K2MoO4 (C2/m) by r2SCAN+rVV10 => mean atomic volume 17.6 Å3/atom [lab value: volume 18.21 Å³/atom (diffraction)]
monoclinic Ba3Sb4Sn2 (C2/m, No. 12) by r2SCAN+rVV10 => mean atomic volume 36.6 Å3/atom
tetragonal Cu2Sc3 (P4/mmm, No. 123) by DFT (r2SCAN) => mean atomic volume 18.6 Å3/atom
URuB4 (Cmmm), +2% uniaxial strain along [001] by MACE-MPA-0 (machine-learned potential) => mean atomic volume 10.2 Å3/atom
rhombohedral AlPd (R-3m, No. 166) by MS-B86bl => mean atomic volume 14.3 Å3/atom
monoclinic Ba2Na3O6U (C2/m, No. 12) by r2SCAN+U => mean atomic volume 17.1 Å3/atom
triclinic C2CaO6Sn (P1, No. 1) by hybrid DFT (HSE06) => mean atomic volume 13.0 Å3/atom
Cd4SSe3 (R3m), +1% biaxial strain in the (0001) plane by PET-OMat-S (machine-learned potential) => mean atomic volume 29.3 Å3/atom
ZrCu2Zn9 (I41/amd) by DFT (r2SCAN) => mean atomic volume 14.2 Å3/atom
cubic BaKO6Ti2 (Fm-3m, No. 225) by PET-OMat-S (machine-learned potential) => mean atomic volume 12.8 Å3/atom
CaAl1.25V0.75O4 (Pnma, No. 62), random substitutional alloy by r2SCAN+U => mean atomic volume 9.9 Å3/atom
rhombohedral AsPS6Ti (R3, No. 146) by DFT (LDA) => mean atomic volume 21.4 Å3/atom
Ca2UP2O10 (C2/m) by DFT (r2SCAN) => mean atomic volume 12.9 Å3/atom
Ti3V2N5 (P63/mmc) by DFT (r2SCAN) => mean atomic volume 9.3 Å3/atom
Y2Ni3IrP4 (P-4m2) by DFT (r2SCAN) => mean atomic volume 14.6 Å3/atom
tetragonal Be4KP3 (P4/mmm, No. 123) by LAK => mean atomic volume 15.7 Å3/atom
monoclinic O20Ru4Si5 (C2, No. 5) by r2SCAN+rVV10 => mean atomic volume 11.5 Å3/atom
tetragonal HgK2SiTe4 (I-42m, No. 121) by r2SCAN+rVV10 => mean atomic volume 32.5 Å3/atom
triclinic C6H3I2NSe3 (P-1, No. 2) by r2SCAN+D3(BJ) => mean atomic volume 18.2 Å3/atom
hexagonal Fe2O6Sr (P63/mcm, No. 193) by DFT (PBEsol) (remark: not the ground state) => mean atomic volume 12.3 Å3/atom
rhombohedral BaRh2Sn (R-3m, No. 166), [0001] axis strained uniaxially by -1.5% by PET-OMAD-S (machine-learned potential) => mean atomic volume 23.8 Å3/atom
triclinic C2H7ClN4O4Te (P-1, No. 2) by r2SCAN+D3(BJ) => mean atomic volume 11.4 Å3/atom
rhombohedral As2CaGa2 (R-3m, No. 166) by DFT (r2SCAN) => mean atomic volume 22.9 Å3/atom
trigonal ordered Ta0.5Nb0.5N (P-3m1, No. 164) by DFT (r2SCAN) => mean atomic volume 10.8 Å3/atom